[DFT (r2SCAN)] fluorite-type barium fluoride: density ρ = 4.90 g/cm^3, ΔE vs. competing phases = -847 meV/atom [experiment: density = 4.89 g/cm³ (printed as specific gravity)]
[r²SCAN+U] tetragonal NiO₆Sr₂Ta (No. 87) (remark: the magnetic order is undecided): highest magnetic moment on any atom = 1.24 μ_B, Js = 0.10 T, Fermi-level spin polarization magnitude = 100 %, energy advantage of parallel spin alignment over the best alternative arrangement = 0.0 meV per magnetic atom
[DFT (r2SCAN)] OsAl (P4/nmm): V/N = 14 Å³ per atom
[DFT (PBE)] BrGe₂IP₂Sn₂, nanosheet (remark: doubtful): EA = 4.3 eV
[r²SCAN+rVV10] cubic PoTe (No. 225): V/N = 34 Å³ per atom
[DFT (PBEsol)] hexagonal KNbO₂ (No. 194): V/N = 12 Å³ per atom
[r²SCAN, of the electrons alone, at long wavelengths] monoclinic Ca₃Ga₂N₄ (No. 15): optical refractive index = 2.385, n_max − n_min = 0.093
[r²SCAN+rVV10] triclinic CoF₆OV (No. 1): density ρ = 3.44 g/cm^3, atomisation energy per atom = 4.56 eV per atom
[DFT (PBE)] tetragonal Al₂AsInP₂ (No. 119) (remark: doubtful): conduction-band effective mass = 0.37 m_e
[an optimally tuned hybrid (PBE-based)] monoclinic Br₇CsGaSb (No. 8): optimally tuned short-range exact-exchange fraction = 46.7 %, Wannier spread Ω of the orbital used for tuning = 1.66 Å²
[hybrid DFT (HSE06)] monoclinic F₆SbY (No. 6): theoretical Eg^dir = 5.75 eV, theoretical fundamental gap including spin–orbit effects = 5.33 eV
[hybrid DFT (HSE06)] orthorhombic SbSeBr (antimony selenobromide) (No. 62): theoretical Eg^dir = 2.10 eV
[GW (G₀W₀@PBEsol)] zincblende aluminum phosphide (No. 216), at 4.5 GPa: theoretical direct gap Eg,dir = 4.480 eV [experiment: AlP (F-43m) at ambient pressure: smallest direct gap = 3.62 eV]
[PBE0] rhombohedral Sb₂SeTe₂ (No. 160): theoretical widest band gap in the vicinity of the Fermi level = 1.147 eV, theoretical gap between the highest occupied and lowest unoccupied levels = 1.147 eV [experiment: Sb2SeTe2 (alloy, R-3m): band gap = 0.24 eV (300 K, infrared transmission)]
[hybrid DFT (HSE06)] chalcopyrite BCuS₂: theoretical Eg^dir = 2.76 eV [experiment: optical gap = 3.61 eV (at an unstated temperature, by diffuse reflectance, on a powder)]
[r²SCAN+D4] hexagonal BrIrTe (No. 186): V/N = 26 Å³ per atom
[DFT (r2SCAN)] hcp yttrium, +0.5% biaxial strain in the (0001) plane: V/N = 34 Å³ per atom [experiment: unstrained Y (P63/mmc): volume = 33.18 Å³/atom (diffraction)]
[r²SCAN+rVV10] cubic ordered TlI₀.₇₅Br₀.₂₅ (No. 229): largest principal effective mass of holes = 0.59 m_e, vertical energy spacing from the valence band edge to the next band below = 0.00 eV, smallest splitting between the lowest and next conduction bands near the conduction band minimum = 0.00 eV, closest approach in energy of the top valence band to the next lower band around the VBM = 0.00 eV, heaviest directional mass among electrons and holes = 0.59 m_e, heavier of the conduction- and valence-band DOS masses = 1.46 m_e
[DFT (r2SCAN)] monoclinic GeS₄Sr₂ (No. 11): V/N = 25 Å³ per atom
[optB88-vdW] orthorhombic ordered W₀.₅Mo₀.₅Se₂ (No. 59), nanosheet, 1 layer: surface ionization energy = 5.4 eV
[PET-OMAD-S (machine-learned potential)] tetragonal MoRuTi₂ (No. 123): V/N = 15 Å³ per atom
[DFT (PBEsol)] cubic ordered K₁.₂₅Na₀.₇₅O (No. 215): V/N = 19 Å³ per atom
[vdW-DF3-opt2] rhombohedral As₂ClGa₃S (No. 160): V/N = 24 Å³ per atom
[a calculation of masses (PBEsol's bands fitted to HSE06's, with spin-orbit coupling)] hexagonal WS₂ (tungsten disulfide) (No. 194): avg. mh* at the HSE06 level = 0.54 m_e, valence band complexity factor Nv*K* from HSE06 = 1, valence-band DOS effective mass md* from HSE06 = 0.54 m_e, smallest eigenvalue of the HSE06 hole effective mass tensor = 0.47 m_e, HSE06 hole effective mass along the heaviest direction = 0.73 m_e, HSE06 minimum direct VB1–VB2 splitting near the VBM = 0.85 eV [experiment: WS2 (single layer, P63/mmc): hole mass = 0.4 m_e (monolayer, film, 110 K, ARPES)]